DFT results

crystal; symmetry; system; method; result; experimental value
gamma''-NbNi₃; I4/mmm, tetragonal; -; DFT-LDA; "near-Fermi-level density of states (DOS, window half-width ≈ 0.2 eV) 0.399 states/eV per atom; ⟨v_F⟩ 4.188 10⁵ m/s"; -
face-centered cubic Ir; -; (001) biaxial strain, ε = +3%; GGA-PBEsol; "near-Fermi-level density of states (DOS, window half-width ≈ 0.2 eV) 0.967 states/eV per atom; ⟨v_F⟩ 7.536 10⁵ m/s; free-carrier plasma energy averaged over all directions 10.35 eV; bare in-plane plasma frequency ω_p,ab 10.47 eV; free-carrier plasma energy in the c direction 10.10 eV; direction-averaged resistivity scaling figure of merit (ρ_0λ) 3.752 10⁻¹⁶ Ω m²"; Ir (Fm-3m): product of resistivity and mean free path = 3.8 10⁻¹⁶ Ω m² (film, 295 K, by Fuchs' model, Fuchs-Sondheimer fit of resistivity against thickness)
W₃Nb₂; R3̄m, rhombohedral; in the W₃Mo₂ lattice; r2SCAN meta-GGA; "near-Fermi-level density of states (DOS, window half-width ≈ 0.2 eV) 0.430 states/eV per atom; free-carrier plasma energy averaged over all directions 7.204 eV; bare in-plane plasma frequency ω_p,ab 7.276 eV; free-carrier plasma energy in the c direction 7.056 eV; direction-averaged resistivity scaling figure of merit (ρ_0λ) 8.220 10⁻¹⁶ Ω m²; in-plane ρλ product 8.288 10⁻¹⁶ Ω m²"; -
Zr3NbN4; Pm-3m; -; DFT-LDA; near-Fermi-level density of states (DOS, window half-width ≈ 0.2 eV) 0.410 states/eV per atom; -
WNb; Pm-3m; -; DFT-LDA; near-Fermi-level density of states (DOS, window half-width ≈ 0.2 eV) 0.541 states/eV per atom; -
AlB2-type ScB₂; -; -; LDA (VWN); "near-Fermi-level density of states (DOS, window half-width ≈ 0.2 eV) 0.311 states/eV per atom; ⟨v_F⟩ 5.966 10⁵ m/s"; -
TaNi₂Ga; Fm3̄m, cubic; -; rSCAN; "near-Fermi-level density of states (DOS, window half-width ≈ 0.2 eV) 0.506 states/eV per atom; ⟨v_F⟩ 3.960 10⁵ m/s"; -
β-LiAl; Fd3̄m, cubic; uniaxial strain ε = +1.5% along [111]; PBE+D4; "near-Fermi-level density of states (DOS, window half-width ≈ 0.2 eV) 0.175 states/eV per atom; ⟨v_F⟩ 5.544 10⁵ m/s; strain energy per atom 1.236 meV per atom; uniaxial stress (+ tensile, − compressive) 1.763 GPa"; -